First-principles data

According to DFT-r2SCAN, AcRuSiH (space group P4/nmm) has a calculated SOC-corrected band gap of 0.00 eV. At the DFT-r2SCAN level, Pd$_{5}$PtSn$_{4}$ (space group Immm) shows a calculated SOC-corrected band gap of 0.00 eV. At the DFT-HSE06 level, a statistically disordered mixed crystal of BaSn$_{0.7}$Zr$_{0.3}$(PO$_{4}$)$_{2}$ (space group C2/m) shows a calculated SOC-corrected band gap of 6.07 eV, a calculated direct band gap of 6.21 eV and a calculated bandgap bowing coefficient b of -0.26 eV. According to DFT-HSE06, a statistically disordered mixed crystal of MgTe$_{0.979}$O$_{0.021}$ (space group P6$_{3}$mc) has a calculated SOC-corrected band gap of 2.48 eV. According to DFT-r2SCAN, ZrRh$_{4}$Pt$_{7}$ (space group P$\bar{1}$) has a calculated SOC-corrected band gap of 0.00 eV. At the r2SCAN+rVV10 level, AgSb$_{3}$Te$_{4}$ (space group I4/mmm) shows a calculated SOC-corrected band gap of 0.00 eV. At the DFT-r2SCAN level, tetragonal Ba2CuSbO6 (space group I4/mmm) shows a calculated SOC-corrected band gap of 0.00 eV. According to DFT-r2SCAN, CaHfAu$_{4}$ (space group P4/mmm) has a calculated SOC-corrected band gap of 0.00 eV. At the DFT-HSE06 level, Li$_{3}$Ba$_{2}$GaBi$_{4}$ (space group P$\bar{4}$m2) shows a calculated SOC-corrected band gap of 0.00 eV. At the DFT-HSE06 level, a statistically disordered mixed crystal of SrMo$_{0.25}$Cr$_{0.75}$O$_{4}$ (space group I4$_{1}$/a) shows a calculated SOC-corrected band gap of 3.97 eV, a calculated direct band gap of 4.03 eV and a calculated bandgap bowing coefficient b of 1.33 eV. According to DFT-HSE06, a statistically disordered mixed crystal of MoTe$_{1.867}$O$_{0.133}$ (space group P6$_{3}$/mmc) (remark: The cell didn't keep the structure that is given, since its atoms moved up to 0.9 Å from their sites, so its values are those of a distorted form) has a calculated SOC-corrected band gap of 1.20 eV. At the DFT-r2SCAN level, MgPtAuZn (space group I-4m2) shows a calculated SOC-corrected band gap of 0.00 eV. According to DFT-HSE06, Pd$_{4}$BiSb (space group C2/m) has a calculated SOC-corrected band gap of 0.00 eV. According to r2SCAN+rVV10, Ba3Ca2Bi3 (space group P63/mcm) has a calculated SOC-corrected band gap of 0.00 eV. At the DFT-r2SCAN level, Zr$_{2}$MoPt (space group P4/mmm) shows a calculated SOC-corrected band gap of 0.00 eV. At the r2SCAN+rVV10 level, Sb3Te2 (space group R-3m) shows a calculated SOC-corrected band gap of 0.00 eV. At the DFT-HSE06 level, a random alloy of Mg0.75Zn0.25Se (space group P63mc) shows a calculated SOC-corrected band gap of 3.23 eV and a calculated bandgap bowing coefficient b of 0.27 eV. According to r2SCAN+rVV10, BaBi$_{2}$Sb (space group C2/m) has a calculated SOC-corrected band gap of 0.00 eV. According to DFT-r2SCAN, Zr$_{2}$VIr$_{3}$ (space group P6$_{3}$/mmc) has a calculated SOC-corrected band gap of 0.00 eV. According to DFT-r2SCAN, La$_{2}$NiAu$_{2}$ (space group C2/m) has a calculated SOC-corrected band gap of 0.00 eV. At the DFT-r2SCAN level, NiAuGe2 (space group P-3m1) shows a calculated SOC-corrected band gap of 0.00 eV. At the DFT-HSE06 level, ZrRuRhIn (space group F$\bar{4}$3m) shows a calculated SOC-corrected band gap of 0.00 eV. At the r2SCAN+rVV10 level, Rb2TlTeSe (space group P21/m) shows a calculated SOC-corrected band gap of 0.00 eV. According to DFT-HSE06, a statistically disordered mixed crystal of Ca$_{2}$Ge$_{0.75}$Si$_{0.25}$O$_{4}$ (space group Pnma) has a calculated SOC-corrected band gap of 5.52 eV, a calculated direct band gap of 5.70 eV and a calculated bandgap bowing coefficient b of 0.34 eV. At the DFT-HSE06 level, a statistically disordered mixed crystal of Sc$_{2}$Ge$_{0.2}$Si$_{1.8}$O$_{7}$ (space group C2/m) shows a calculated SOC-corrected band gap of 6.40 eV, a calculated direct band gap of 6.59 eV and a calculated bandgap bowing coefficient b of 0.08 eV. At the DFT-r2SCAN level, LiUZrS$_{4}$ (space group Imma) shows a calculated SOC-corrected band gap of 0.00 eV. According to DFT-r2SCAN, HfTiNi$_{2}$ (space group R$\bar{3}$m) has a calculated SOC-corrected band gap of 0.00 eV. According to r2SCAN+rVV10, Na2CaSnTe4 (space group P2/m) has a calculated SOC-corrected band gap of 0.00 eV. According to DFT-r2SCAN, Pt5B (space group P21/c) has a calculated SOC-corrected band gap of 0.00 eV. At the DFT-HSE06 level, Ba$_{4}$PIBr$_{2}$ (space group P2/m) shows a calculated SOC-corrected band gap of 0.00 eV. According to DFT-r2SCAN, AlCm$_{3}$S$_{6}$ (space group Cmc2$_{1}$) has a calculated SOC-corrected band gap of 2.32 eV. At the DFT-HSE06 level, CuTe$_{2}$ (space group Pnnm) shows a calculated SOC-corrected band gap of 0.00 eV. In experiments on CuTe2 (Pa-3), the band gap is 0 eV (a metal, no gap).